DFT results

Crystal, Space group, System, Method, Remark, Result, measured
Mn2FeF6, #12, transition: Curie, "r2SCAN+U fit to orders, Monte Carlo", -, Curie point from a fit to magnetic orderings 72 K, -
NaCl-type YSe, -, -2% biaxial strain in the (001) plane, DFT-PBE, -, density of states within about 0.2 eV of the Fermi energy 0.488 states/eV per atom; Fermi velocity averaged over the Fermi surface 8.390 10⁵ m/s; energy relative to the unstrained structure 14.28 meV atom⁻¹; average of the two in-plane principal stresses (tension taken as positive) -4.882 GPa, -
Li2O, #225, at 3 GPa, rigid-ion Morse (force field), -, volume 8.1 Å³ per atom, Li2O (Fm-3m) at ambient pressure: volume = 8.26 Å³/atom (diffraction)
TiNbCN, #123, -, revPBE, -, density of states within about 0.2 eV of the Fermi energy 0.380 states/eV per atom; Fermi velocity averaged over the Fermi surface 7.187 10⁵ m/s, -
Zr3WN4, #221, -, PET-OMat-S (machine-learned potential), -, lowest q = 0 optical phonon frequency ν_opt (minus sign if imaginary) -147.7 cm^-1, -
Rb2UHfO6, #123, -, DFT-r2SCAN, -, optical permittivity ε_opt 4.76; lowest optical phonon frequency ω_opt(Γ) 8 cm^-1; top of the phonon spectrum at Γ with the LO–TO correction applied 771 cm^-1; lowest IR-active phonon frequency 8 cm^-1, -
Ni2In3, #164, -, r2SCAN with the coupling to phonons, -, electronic specific heat coefficient γ calculated with r2SCAN 4.31 mJ/(mol K²), -
2H-SiC, P63mc, "+1.6% biaxial strain in the (11-20) plane, other dimensions held", PBE+D4, -, energy relative to the unstrained structure 9.066 meV atom⁻¹; average of the two in-plane principal stresses (tension taken as positive) 8.712 GPa, -
Na2AuN3, #139, -, DFT-r2SCAN, -, mass per unit volume 5.65 g/cm³; ΔE vs. competing phases 66 meV atom⁻¹; crystal binding energy relative to isolated atoms 3.46 eV per atom; DOS at the Fermi level 0.43 per eV per atom, -
PbH2, #136, -, DFT-PBEsol, -, volume 15.4 Å³ per atom, -
TiNbCuAl5, #123, -, DFT-r2SCAN, -, cell parameter a 3.798 Å; length of lattice vector c 8.563 Å, -
CaSb2Te4, #166, -, rev-vdW-DF2, -, formation energy -0.53 eV per atom, -
ZnBeO2, #33, -, G₀W₀@r2SCAN, -, one-shot GW band gap 5.73 eV, -
LiTa(BO3)2, R-3, -, DFT-HSE06, -, calculated smallest direct gap 5.85 eV; mass per unit volume 5.07 g/cm³; ΔE vs. competing phases 70 meV atom⁻¹, -
GdRhBi, F-43m, -, DFT-r2SCAN, -, calculated band gap 0.00 eV, -
Ag2InGa, #123, -, SevenNet-0 (machine-learned potential), doubtful: it relaxed to a cell whose proportions differ from the given one's by over 8%, C11 66.08 GPa; C12 57.30 GPa; C13 58.23 GPa; C33 81.92 GPa; C44 0.30 GPa, -